Task: estimate the r2SCAN result for Sn₃FeSr in I4mm.
Answer: real dielectric function ε_1(633 nm) 1.1 and ε″(633 nm) 24

Q: What does r2SCAN give for In₄CoY in Pmma?
A: The enthalpy of formation is -0.25 eV/atom.

Task: estimate the r2SCAN+U result for tetragonal potassium copper fluoride in I4/mcm.
Answer: magnitude of the Cu quadrupole coupling constant 116 MHz and Cu NQR frequency ν_NQR (highest line) 61.0 MHz

Q: What does HSE06 give for ordered Cs₀.₅Li₀.₅GaSCl₂ in P1 (temperature: 300)?
A: The κ_ph at 300 K along the most thermally conductive direction, from the BTE at the HSE06 level is 0.58 W/m-K, the mean phonon thermal conductivity κ_ph at 300 K for isotopically pure material (Boltzmann transport, HSE06) is 0.45 W/m-K, the τ_4ph⁻¹/τ_tot⁻¹ for heat-carrying phonons at T = 300 K (HSE06, Boltzmann equation) is 25.2 %, the Λ_50 at 300 K (phonon BTE, HSE06) is 5.2 nm, the a-axis lattice thermal conductivity at 300 K (BTE, HSE06) is 0.37 W/m-K and the κ_L along b at 300 K (BTE, HSE06) is 0.38 W/m-K.

Task: estimate the r2SCAN result for Y6Bi17PdO36 in P1.
Answer: density 7.69 g/cm3, decomposition energy (negative if stable) 98 meV atom⁻¹ and energy of cohesion 4.66 eV/atom

Task: estimate the r2SCAN result for InAg₁₅Mg₄ in P4/mmm.
Answer: bare plasma frequency ω_pl 7.33 eV, Fermi velocity v_F (rms) 11.5 ×10⁵ m/s, figure of merit ρ_0λ 11.0 ×10⁻¹⁶ Ω m², ω_p,min 7.19 eV, largest principal plasma frequency 7.40 eV and best-axis ρλ 10.7 ×10⁻¹⁶ Ω m²

Q: What does HSE06 give for NaKRbSb in P6₃mc?
A: The enthalpy of formation is -0.48 eV/atom.

Q: What does r2SCAN, Reuss's bound at 300 K give for Na3N in Pnma?
A: The r2SCAN Reuss-averaged bulk modulus at 300 K is 17.8 GPa.

Task: estimate the LDA result for AlCo₄Pt₄ in I4/mmm.
Answer: enthalpy of formation -0.25 eV/atom

Q: What does r2SCAN give for ScHfN in P3m1 (remark: metallic, and in good metals electrons carry most of the heat)?
A: The κ_el at 300 K from the Wiedemann–Franz relation is 14 W/m-K, the Pugh's ratio B/G is 1.91, the longitudinal sound velocity is 5.31 km s⁻¹, the transverse speed of sound is 2.95 km s⁻¹, the mean sound speed is 3.29 km s⁻¹, the Debye temp. is 391 K and the amorphous limit of the lattice thermal conductivity is 0.99 W/m-K.

Task: estimate the r2SCAN+rVV10 result for C₁₅H₁₂Br₂O₃ in P1̄.
Answer: effective mass of holes at 11° to the bc-plane normal 3.9 m_e, effective hole mass along a direction 9 degrees from the crystallographic b axis 14 m_e and effective hole mass along a direction tilted 2° from the normal to the a–b plane 23 m_e

Task: estimate the r2SCAN+U result for PdNiCsF₅ in Imma.
Answer: average volume of cesium atoms by Bader partitioning 34.1 Å3, average volume of nickel atoms by Bader partitioning 8.8 Å3, average volume of palladium atoms by Bader partitioning 17.4 Å3 and average volume of fluorine atoms by Bader partitioning 13.7 Å3

Task: estimate the r2SCAN+rVV10 result for Sb2TeS2 in R3m.
Answer: energy spacing of the two uppermost valence bands 0.64 eV

Task: estimate the r2SCAN+U result for KNa2UBr6 in R3.
Answer: energy above the convex hull 30 meV atom⁻¹ and density 3.87 g/cm3

Task: estimate the revTPSS result for CuAg₃Br₈ in R3̄m (pressurized to 4 GPa).
Answer: near-Fermi-level density of states (DOS, window half-width ≈ 0.4 eV) 0.751 states/eV per atom

Task: estimate the r2SCAN0 result for CF₅NS₂ in P1̄ (biaxial ε_∥ = -1%, (100) plane).
Answer: calculated electronic band gap 5.69 eV

Q: What does HSE06 give for the La-Sr pair (La_Zr–Sr_Zr) in monoclinic zirconia in P2₁/c (remark: shallow levels aren't counted)?
A: The lower limit of the stable charge-state range is -3 e.

Task: estimate the r2SCAN with HSE06 band edges result for a native O interstitial in La₂Si₂O₇ (lanthanum disilicate) in P1 (remark: further charges may be stable).
Answer: ZPL energy for electron capture by the 0 charge state 3.22 eV and classical nonradiative multiphonon (NMP) barrier for electron capture in charge state 0 0.00 eV

Task: estimate the r2SCAN result for the SnGaNi (101) surface in Pnma (nonmagnetic calculation).
Answer: work function Φ 4.40 eV

Task: estimate the r2SCAN-L result for Co₃PtFe₂Re₄ in P4mm.
Answer: net magnetic moment μ 0.87 μB per atom

Task: estimate the r2SCAN result for CaEuCu2Sb2 in P-3m1.
Answer: colour parameter L* 77, a* coordinate in CIELAB color space -4, colour coordinate b* 2 and chroma (C*_ab) 5

Q: What does r2SCAN+rVV10 give for C₅H₆O₃ in P2₁2₁2₁?
A: The mean atomic volume is 8.6 Å³/atom.
Experiment gives it a volume of 9.58 Å³/atom (240 K, diffraction).

Q: What does r2SCAN+U give for VNb₄O₁₂ in P1?
A: The density is 4.75 g/cm3 and the decomposition energy (negative if stable) is 49 meV atom⁻¹.

Task: estimate the HSE12 result for the GaHf₂N (101̄0) surface in P6₃/mmc (film 11.0 angstroms in thickness).
Answer: work function Φ 3.94 eV

Task: estimate the HSE06 result for Mo₃WSe₈ in P6̄m2.
Answer: high-frequency dielectric constant 12.2, refraction index 3.50, n_max − n_min 1.375, optical reflectivity at photon energies below E_g 0.308 and electronic contribution to the polarizability 46.7 Å³ per formula unit

Task: estimate the r2SCAN result for Rb₂FrSiF₇ in P4/mbm.
Answer: V_zz(Si) -0.51 ×10²¹ V/m² and electric field gradient asymmetry η at the silicon nucleus 0.49

Task: estimate the r2SCAN result for zinc-blende InSb in F-43m.
Answer: average κ_L at 300 K 15.89 W/m-K and isotopically pure lattice thermal conductivity κ_pure at 300 K, averaged over x, y and z 16.00 W/m-K
Experiment gives it a thermal conductivity of 20 W/(m K) (300 K).

Task: estimate the r2SCAN result for Ba₅O₄ in I4/mmm.
Answer: plasma energy (minimum over polarisation directions) 1.71 eV, second-highest principal plasma energy divided by the highest 1, solar absorptivity of a planar surface 72 %, plasmonic FOM (−Re ε/Im ε) at 1550 nm 1.75, reflectance (1550 nm) 61 % and reflectivity difference ΔR between polarisations at λ = 1550 nm 35 points

Q: What does r2SCAN give for ZrScCuSe₄ in Imma (temp. 300 K)?
A: The 50% thermal conductivity accumulation frequency is 35 1/cm and the 90% thermal conductivity accumulation frequency is 98 1/cm.

Task: estimate the r2SCAN with HSE06 band edges result for a Zr dopant on a Sc site in ScTeO₃F in Pnna (on the 4c site with fractional coordinates (0.25, 0, 0.18)).
Answer: zero-phonon energy for hole capture at a centre of charge 0 3.27 eV, lattice reorganization energy λ (h⁺ capture, initial q = 0) 2.07 eV, average phonon energy ⟨ħω⟩ for hole trapping at a defect of charge 0 43 meV, lower bound on the HR factor for hole capture at charge 0 48.3, classical barrier ΔE_b for non-radiative hole capture in the 0 charge state 0.17 eV and emission maximum assuming radiative hole capture by a center of charge 0 1.20 eV

Q: What does r2SCAN give for Mo₅VB₄ in P4/m?
A: The enthalpy of formation is -0.51 eV/atom.

Q: What does r2SCAN+rVV10 shifted to the HSE06 gap give for C₁₅H₁₈ClNO₂ in P1̄?
A: The n_∞ is 1.72, the high-frequency dielectric constant is 2.95, the index of refraction at 589 nm is 1.75, the long-wavelength refractive-index anisotropy is 0.292, the Δn(589 nm) is 0.332 and the ν_d is 28.